Computed values

At the revPBE0 level, InAl₂N₃ (No. 44) (+3.6% (001) biaxial strain) shows a calculated energy gap of 3.67 eV.
At the r²SCAN level, fluorite-type radium difluoride shows a volume of 21.8 Å^3/atom. As measured, it has a volume of 21.52 Å³/atom (diffraction).
According to r2SCANh, CuV2O6 (P21/c) has a calculated minimum direct band gap of 2.16 eV, a crystallographic density D_x of 4.87 g/cc and an energy relative to the most stable decomposition products of 37 meV per atom.
According to r2SCAN+U, RbEuMnO3 (Cmcm) has a CBM effective mass of 13.00 m₀.
At the r²SCAN level, LiGeBO₄ (No. 82) (remark: may include the filling of a band) shows a Li extraction potential at the weakest-binding occupied site of 6.10 V and an E_b of the most loosely bound Li atom of 6.10 eV.
At the r2SCAN+rVV10 shifted to the HSE06 gap level, beta-mercury(I) molybdate (No. 14) shows a long-wavelength index of refraction of 2.31, an electronic dielectric constant of 5.35, an index of refraction n for 589 nm light of 2.47, a long-wavelength refractive-index anisotropy of 0.206, a double refraction for 589 nm light of 0.280 and a direct absorption onset at α = 1 μm⁻¹ of 2.75 eV.
At the QSGW with the vertex level, CdGaSbTe (No. 160) shows a vertex-corrected QSGW band gap of 0.85 eV and a minimum vertical gap E_g,dir at the vertex-corrected QSGW level of 0.85 eV.
At the r²SCAN level, the 99Ru Mössbauer spectrum of AlRuIrO₆ (No. 163) shows a Ru isomer shift relative to Ru metal of -0.17 mm/s, a Mössbauer quadrupole coupling of ruthenium of 0.25 mm/s, a Ru-site V_zz of 3.20 ×10²¹ V/m² and a η of the EFG at Ru of 0.00.